DFT results

Crystal; Symmetry; System; Theory; Remark; Result; experiment
titanite-type CaSi2O5; C2/c, monoclinic; -; BLYP; -; formation energy -2.9 eV per atom; CaSi2O5 (P-1): formation enthalpy = -2483 kJ/mol (by high-temperature oxide melt calorimetry)
CaY2Ni9; R3m; -; DFT-r2SCAN; -; "number of electrons in occupied 4d states per Y atom 2.3; yttrium 4d band centre (filled states only, Fermi level at zero) -2.66 eV; number of electrons in occupied 3d states per Ni atom 8.9; nickel 3d band centre (filled states only, Fermi level at zero) -1.93 eV"; -
amorphous O66.67Hf16.67Si16.67; -; S_Hf, averaged over sites; DFT-HSE06; "this method failed its lab check; a learned potential made the glass"; "trap level Et − Ev (2+/+) 3.33 eV; trap depth Ec − Et (2+/+) 2.61 eV; trap level Et − Ev (+/0) 1.09 eV; trap depth Ec − Et (+/0) 4.85 eV; trap level Et − Ev (0/-) 4.13 eV; trap depth Ec − Et (0/-) 1.81 eV"; -
(103)-oriented Zr2Ag surface; I4/mmm, tetragonal; -; DFT-r2SCAN; -; specific surface energy 1.6 J/m^2; -
P63mc BeO(11-20) on top of Fm-3m CaTe(100); -; -; r2SCAN+rVV10; -; "work of separation W_sep 0.371 J/m^2; shortest interatomic distance across the interface 2.76 Å; interfacial dipole energy -0.300 eV"; -
alpha-NaFeO2-type KBiS2; -; -; r2SCAN+rVV10; -; "band gap pressure coefficient 34.0 meV/GPa; calculated volumetric deformation potential of the energy gap -1.52 eV; calculated logarithmic volume derivative of the minimum direct bandgap -0.10 eV; bulk modulus 44.9 GPa"; -
C14H14FeO7; P21, monoclinic; -; r2SCAN+rVV10; -; formation energy -0.4 eV per atom; -
CuIn2Cl4; C2/m; -; rVV10; -; "average DOS within approximately ±0.2 eV of the Fermi level 0.495 states/eV per atom; polycrystalline shear modulus in the Voigt-Reuss-Hill approximation 6.74 GPa; aggregate Young's modulus Y (VRH) 18.46 GPa; ν_VRH 0.369"; -